First-principles data

At the HSE06 hybrid DFT level, Ga4SnSe7 [Pc, monoclinic] shows an a-axis lattice constant of 7.665 Å, a lattice parameter b of 6.777 Å, a cell parameter along the c axis of 13.212 Å and a crystallographic angle β of 106.18 °. As measured, Ga4SnSe7 (Pc) has a = 7.577, b = 6.666, c = 13.023 Å (293 K, X-ray diffraction, on the paper's own axes).
At the r2SCAN meta-GGA level, B19 TiPd ((100)-plane biaxial strain: +1.2%) shows an a-axis lattice constant of 4.507 Å, a lattice parameter b of 2.811 Å, a cell parameter along the c axis of 4.934 Å, a ρ of 8.197 g/cc, a mean nearest-neighbor separation of 2.709 Å and a smallest first-neighbour distance of palladium of 2.709 Å. When TiPd (Pmma) is measured, a = 4.55 Å (powder, X-ray diffraction, on the paper's own axes).
At the PBE+D3 level, CsSCN [Pnma, orthorhombic] shows an a-axis lattice constant of 8.045 Å, a lattice parameter b of 6.327 Å and a cell parameter along the c axis of 8.348 Å. In experiments on it, a = 7.978, b = 6.332, c = 8.332 Å (diffraction, on the paper's own axes).
At the r2SCAN+D3(BJ) level, WMo2S2Te4 [P3m1, trigonal] ([11-20] axis strained uniaxially by +1%) shows an a-axis lattice constant of 3.395 Å, a cell parameter along the c axis of 21.01 Å, a ρ of 7.479 g/cc, a mean nearest-neighbor separation of 2.615 Å, a smallest first-neighbour distance of tungsten of 2.459 Å and a longest W–X distance (X = first-shell neighbor) of 2.471 Å.